BaAgAuSiTe4 (C2)
functional: r2SCAN+SOC
remark: The undoped crystal's own electrons and holes change the coefficient by 10 μV/K or more up to 10¹⁸ per cm³ at 300 K, up to 10¹⁹ at 600 K and up to 10¹⁹ at 900 K, and the second set's often at heavier doping and lower temperature too. Those values hang on the gap, and on giving electrons and holes the same relaxation time. r2SCAN usually makes a gap too narrow. HSE06 gives these bands a gap of 0.44 eV
intrinsic conductivity normalised by the scattering time τ along the axis of highest σ at 300 K: 0.020 ×10¹⁸ per Ω m s
intrinsic conductivity normalised by the scattering time τ along the axis of highest σ at 600 K: 0.52 ×10¹⁸ per Ω m s
intrinsic conductivity normalised by the scattering time τ along the axis of highest σ at 900 K: 1.9 ×10¹⁸ per Ω m s
electrical conductivity divided by relaxation time (undoped, second-best conducting axis, 300 K): 0.013 ×10¹⁸ per Ω m s
electrical conductivity divided by relaxation time (undoped, second-best conducting axis, 600 K): 0.40 ×10¹⁸ per Ω m s
electrical conductivity divided by relaxation time (undoped, second-best conducting axis, 900 K): 1.5 ×10¹⁸ per Ω m s

α-strontium metasilicate (C2/c, no. 15)
functional: r2SCAN meta-GGA
volume per atom: 14.9 Å3/atom
measured: volume 14.92 Å³/atom (293 K, diffraction)

GdCd<sub>3</sub> (P6<sub>3</sub>/mmc, no. 194)
functional: r2SCAN meta-GGA
shear modulus: 17.5 GPa
Young modulus: 48.0 GPa
Poisson ratio: 0.37
calculated density: 8.68 g cm⁻³
incompressibility K: 60.8 GPa
universal anisotropy: 2.2

BiGaS<sub>3</sub> (Ama2, no. 40), conduction-band electrons
functional: r2SCAN+SOC
highest power factor normalised by the relaxation time at 300 K: 5.0 ×10¹⁰ W/(m K² s)
highest power factor normalised by the relaxation time at 600 K: 12 ×10¹⁰ W/(m K² s)
highest power factor normalised by the relaxation time at 900 K: 18 ×10¹⁰ W/(m K² s)